Simulation summary

Within r2SCAN+U, Li₂UBr₆ (space group C2/m, monoclinic) is found to have a modulus of rigidity (G) of 8.2 GPa, an elastic modulus of 20.1 GPa, a Poisson's ratio of 0.23, a ρ of 4.47 g/cm³, a bulk modulus of 11.2 GPa and a universal elastic anisotropy (A$_U$) of 0.74.
Within r2SCAN, Cu4S2Cl5 (space group P-1) is found to have a modulus of rigidity (G) of 10.0 GPa, an elastic modulus of 26.6 GPa, a Poisson's ratio of 0.32, a ρ of 3.29 g/cm³, a bulk modulus of 17.6 GPa and a universal elastic anisotropy (A$_U$) of 8.2.
Y2CrMnSi2C (space group Cm) was studied in r2SCAN, where its modulus of rigidity (G) equals 78.9 GPa, its elastic modulus equals 189 GPa, its Poisson's ratio equals 0.20, its ρ equals 5.07 g/cm³, its bulk modulus equals 104 GPa and its universal elastic anisotropy (A$_U$) equals 0.33.
Ni$_2$O(BO$_3$) (space group Pnma) was studied in r2SCAN+U, where its modulus of rigidity (G) equals 75.4 GPa, its elastic modulus equals 197 GPa, its Poisson's ratio equals 0.31, its ρ equals 5.01 g/cm³, its bulk modulus equals 168 GPa and its universal elastic anisotropy (A$_U$) equals 0.97.
Ba$_3$Mo$_2$O$_8$ (space group C2) was studied in r2SCAN+U, where its modulus of rigidity (G) equals 24.7 GPa, its elastic modulus equals 64.9 GPa, its Poisson's ratio equals 0.31, its ρ equals 5.53 g/cm³, its bulk modulus equals 55.7 GPa and its universal elastic anisotropy (A$_U$) equals 1.1.
Ca$_5$Mg$_3$ (space group P4/mmm) was studied in r2SCAN, where its modulus of rigidity (G) equals 14.2 GPa, its elastic modulus equals 35.4 GPa, its Poisson's ratio equals 0.25, its ρ equals 1.65 g/cm³, its bulk modulus equals 23.5 GPa and its universal elastic anisotropy (A$_U$) equals 2.5.
Within r2SCAN, ScPd$_5$Sn (space group P4/mmm) is found to have a modulus of rigidity (G) of 55.7 GPa, an elastic modulus of 148 GPa, a Poisson's ratio of 0.33, a ρ of 9.65 g/cm³, a bulk modulus of 146 GPa and a universal elastic anisotropy (A$_U$) of 0.73.
Within r2SCAN, ZrAuAl$_2$ (space group Cmcm) is found to have a modulus of rigidity (G) of 55.2 GPa, an elastic modulus of 145 GPa, a Poisson's ratio of 0.31, a ρ of 8.00 g/cm³, a bulk modulus of 130 GPa and a universal elastic anisotropy (A$_U$) of 1.0.
Within r2SCAN+rVV10, Ag10Te (space group P4/nmm) is found to have a modulus of rigidity (G) of 22 GPa and an elastic modulus of 62 GPa.
FeCd (space group P6/mmm) was studied in r2SCAN, where its modulus of rigidity (G) equals 30 GPa and its elastic modulus equals 81 GPa.
Sn$_4$TeS$_3$ (space group Pm) was studied in r2SCAN+rVV10, where its modulus of rigidity (G) equals 20 GPa and its elastic modulus equals 50 GPa.
Within r2SCAN, Ag$_3$Sb$_3$O$_6$(PO$_4$)$_2$ (space group P2$_1$/c) is found to have a modulus of rigidity (G) of 58.6 GPa, an elastic modulus of 150 GPa, a Poisson's ratio of 0.28, a ρ of 5.91 g/cm³, a bulk modulus of 115 GPa and a universal elastic anisotropy (A$_U$) of 0.97.
BaPtSb$_2$ (space group Cmcm) was studied in r2SCAN+rVV10, where its modulus of rigidity (G) equals 30.5 GPa, its elastic modulus equals 80.0 GPa, its Poisson's ratio equals 0.31, its ρ equals 8.59 g/cm³, its bulk modulus equals 69.8 GPa and its universal elastic anisotropy (A$_U$) equals 0.09.
VO$_2$ (space group C2/c) was studied in r2SCAN+U, where its modulus of rigidity (G) equals 58.4 GPa, its elastic modulus equals 147 GPa, its Poisson's ratio equals 0.26, its ρ equals 3.85 g/cm³, its bulk modulus equals 95.7 GPa and its universal elastic anisotropy (A$_U$) equals 0.39. When VO2 (P21/c) is measured, the density is 4.68 g/cm³. When VO2 (monoclinic M1, P21/c) is measured, the bulk modulus is 213 GPa (300 K, high-pressure powder XRD).
Within r2SCAN, ZnRuN$_2$ (space group I$\bar{4}$2d) is found to have a modulus of rigidity (G) of 66 GPa and an elastic modulus of 176 GPa.
Co$_2$PdPt$_9$ (space group P4/mmm) was studied in r2SCAN, where its modulus of rigidity (G) equals 90.6 GPa, its elastic modulus equals 242 GPa, its Poisson's ratio equals 0.34, its ρ equals 18.6 g/cm³, its bulk modulus equals 245 GPa and its universal elastic anisotropy (A$_U$) equals 0.34.
Co2VS3 (space group P21/m) was studied in r2SCAN+rVV10, where its modulus of rigidity (G) equals 26.4 GPa, its elastic modulus equals 64.5 GPa, its Poisson's ratio equals 0.22, its ρ equals 4.34 g/cm³, its bulk modulus equals 30.1 GPa and its universal elastic anisotropy (A$_U$) equals 5.9.
Within r2SCAN, Ag$_3$AuIn$_8$ (space group Pm$\bar{3}$m) is found to have a modulus of rigidity (G) of 19.3 GPa, an elastic modulus of 52.0 GPa, a Poisson's ratio of 0.35, a ρ of 8.28 g/cm³, a bulk modulus of 57.4 GPa and a universal elastic anisotropy (A$_U$) of 0.27.
Within r2SCAN, Ti$_2$MnPdPt$_2$Al$_2$ (space group P$\bar{4}$m2) is found to have a modulus of rigidity (G) of 45.4 GPa, an elastic modulus of 124 GPa, a Poisson's ratio of 0.37, a ρ of 9.85 g/cm³, a bulk modulus of 158 GPa and a universal elastic anisotropy (A$_U$) of 3.8.
C$_8$H$_{10}$N$_2$OS (space group P$\bar{1}$) was studied in r2SCAN+rVV10, where its modulus of rigidity (G) equals 5.9 GPa, its elastic modulus equals 15.6 GPa, its Poisson's ratio equals 0.33, its ρ equals 1.44 g/cm³, its bulk modulus equals 13.0 GPa and its universal elastic anisotropy (A$_U$) equals 4.8.
pyrite-type PtBi$_2$ was studied in r2SCAN, where its modulus of rigidity (G) equals 33 GPa and its elastic modulus equals 90 GPa.
Ag$_2$MgGeS$_4$ (space group I$\bar{4}$) was studied in r2SCAN+rVV10, where its modulus of rigidity (G) equals 15 GPa and its elastic modulus equals 41 GPa.
Within r2SCAN, Fe$_2$Ni$_3$Al (space group P4/mmm) is found to have a modulus of rigidity (G) of 83 GPa and an elastic modulus of 217 GPa.
Within r2SCAN, Mg2PdZn5 (space group I4/mmm) is found to have a modulus of rigidity (G) of 18.3 GPa, an elastic modulus of 51.3 GPa, a Poisson's ratio of 0.40, a ρ of 6.57 g/cm³, a bulk modulus of 85.9 GPa and a universal elastic anisotropy (A$_U$) of 34.